DFT results

1. Ca2 Ga1 Rh5 Si2 (P4/mbm): r²SCAN Ga NQCC (absolute value) 22.2 MHz, highest-frequency Ga NQR line 11.1 MHz, Vzz at the Si nucleus 0.60 ×10²¹ V/m², electric field gradient asymmetry η at the silicon nucleus 0.48
2. P1 S1 Sc1 Se3 (P-1), vacant Sc site (Va_Sc), in the growth that favours it most: r2SCAN+rVV10 with HSE06 band edges E_form (EF at midgap) 1.72 eV
3. Ir1 Mg8 Sn2 (Immm): r²SCAN CIELAB lightness 84, a* value -3, CIELAB b* -1, C* value in CIELAB color space 3
4. (0001) Pd surface (R-3m), 13.6 Å film: WC (remark: doubtful: it includes the strain energy of another functional's geometry) surface energy 1.62 J/m2 [expt.: Pd (fcc, Fm-3m): mean surface energy 2.1 J/m²]
5. VCr2Mn3 (P4/mmm), +2.25% shear strain between [001] and [110]: PBEsol calculated energy gap 0.00 eV
6. perovskite SmTiO3, at 600 K: r2SCAN+U lattice thermal conductivity (κl) along [100] 3.3 W/(m·K), lattice thermal conductivity along the b axis 3.3 W/(m·K), phonon thermal conductivity parallel to c 3.3 W/(m·K)
7. Cs3Ag2NpBr9 (P-3m1): r2SCAN+U net spin moment 0.00 μ_B/atom
8. Ca3 Y1 (P4/nmm), neutral vacant Ca site (Va_Ca) (site 1 of 3), 32-atom cell: HSE06 density of states within about 0.4 eV of the Fermi energy 1.002 states/eV per atom
9. F1 O1 P1 (P21): r2SCAN+rVV10 and r2SCAN (remark: signs depend on the cell's orientation) piezoelectric strain tensor component d14 4.9 pC/N, piezoelectric strain tensor component d16 -4.4 pC/N, piezoelectric strain tensor component d21 4.8 pC/N, piezoelectric strain tensor component d22 2.3 pC/N, piezoelectric strain tensor component d23 -7.6 pC/N, piezoelectric strain tensor component d25 16.2 pC/N
10. F12 P2 Sr1 (P-4m2): HSE06 calculated 1L band gap 10.41 eV
11. β-(Al0.125Ga0.875)2O3/β-Al1.25In0.5Ga0.25O3 heterostructure, strained to β-Ga2O3 (−201): a dielectric-dependent hybrid+SOC (remark: this method failed a lab check: barrier for holes) valence band lineup (β-(Al0.125Ga0.875)2O3 measured from β-Al1.25In0.5Ga0.25O3) -0.120 eV
12. Ca1 O6 Sb1 Sr2 (C2/m): r²SCAN resistivity × MFP, worst axis 63.0 ×10⁻¹⁶ Ω m², spin polarisation of the current -100 %
13. Mg1 O3 Si1 (R32): r²SCAN average volume per atom 8.6 Å^3/atom [expt.: Mg1 O3 Si1 (Pbca): volume 10.41 Å³/atom (diffraction)]
14. Zr2Nb2Ge3 (C2/m), +2.25% biaxial strain in the (001) plane, other dimensions held: HSE06 density of states within about 0.2 eV of the Fermi energy 0.339 states/eV per atom, energy relative to the unstrained structure 16.78 meV/atom, mean in-plane stress σ∥ (positive = tensile) 6.205 GPa
15. Rb2ZrW3O12 (C2): r²SCAN average volume per atom 16.0 Å^3/atom
16. Ba8Au5 (C2/m): r²SCAN E_form -0.62 eV atom⁻¹
17. B2 Ba2 Ca1 O6 (C2/m), vacant Ba site (Va_Ba): HSE06 (remark: further charges may be stable) (−1/−2) level relative to the valence band maximum 0.94 eV, (−1/−2) level's depth below the conduction band minimum 4.96 eV
18. Fm-3m TiC(100)/C2/m In2Si2O7(110) interface: r2SCAN+rVV10 (remark: this method failed a lab check: work of separation) interfacial work of separation 1.09 J/m2
19. Cu2 S2 Se2 Si1 Zn1 (C2): HSE06 calculated smallest direct band-gap energy Eg,dir 2.05 eV, mass density 4.64 g/cm3, energy relative to the most stable decomposition products 11 meV/atom
20. Cu5V2O8 (P-1): r2SCANh average volume per atom 12.6 Å^3/atom
21. Zr3VPd12 (P4/mmm): r²SCAN saturation magnetization 0.090 T, spin polarisation at the Fermi level 51 %
22. hexagonal GaTe (P63/mmc), Ag substituting for Ga, 1 in 16: r2SCAN+rVV10 calculated highest occupied to lowest unoccupied eigenvalue gap 0.000 eV
23. Ge1 Ir2 O5 (Pmc21): r²SCAN average volume per atom 11.6 Å^3/atom
24. As1 Ba1 Cu1 (P63/mmc): r²SCAN E_form -0.91 eV atom⁻¹
25. β-AlIn0.5Ga0.5O3/β-Al0.75In0.5Ga0.75O3 on β-In0.5Ga1.5O3(010): a dielectric-dependent hybrid+SOC (remark: this method failed a lab check: barrier for holes) valence band lineup (β-AlIn0.5Ga0.5O3 measured from β-Al0.75In0.5Ga0.75O3) -0.0544 eV
26. Co1 Ni1 Pd3 (P21/m): r²SCAN plasma frequency ωp 5.43 eV, root mean square (RMS) electron velocity on the Fermi surface 4.06 ×10⁵ m/s, λ × ρ0 9.03 ×10⁻¹⁶ Ω m², ħω_p,min 5.20 eV, maximum plasma frequency 5.59 eV, product of bulk resistivity and mean free path (ρ0λ) along the optimal axis 8.07 ×10⁻¹⁶ Ω m²
27. Au1 N1 Ti1 Zr2 (P4/mmm): r²SCAN average volume per atom 16.4 Å^3/atom
28. Fe1 O4 P1 (I41/a), at 6 GPa: rev-vdW-DF2+U calculated energy gap 1.56 eV
29. Ba3 N4 O9 Si6 (P3), mobile electrons: r2SCAN+SOC peak τ-scaled power factor σS²/τ at 300 K 2.7 ×10¹⁰ W/(m K² s), peak τ-scaled power factor σS²/τ at 600 K 7.3 ×10¹⁰ W/(m K² s), peak τ-scaled power factor σS²/τ at 900 K 12 ×10¹⁰ W/(m K² s)
30. Ni2 Pt3 Y1 (P6/mmm): r²SCAN Fermi-level DOS including spin-orbit effects 0.80 per eV per atom, cohesive energy including spin-orbit coupling 5.41 eV atom⁻¹
31. Bi1 Hf3 In1 Mn1 Zr3 (P3), 2 + 2 superlattice: PBEsol E_form -0.25 eV atom⁻¹
32. ML PtSe2/Ir(110) interface: r2SCAN+rVV10 with HSE06 band edges (remark: this method failed a lab check: a barrier's change between two contacts, against spectra) ΦBn 1.063 eV, ΦBp 0.678 eV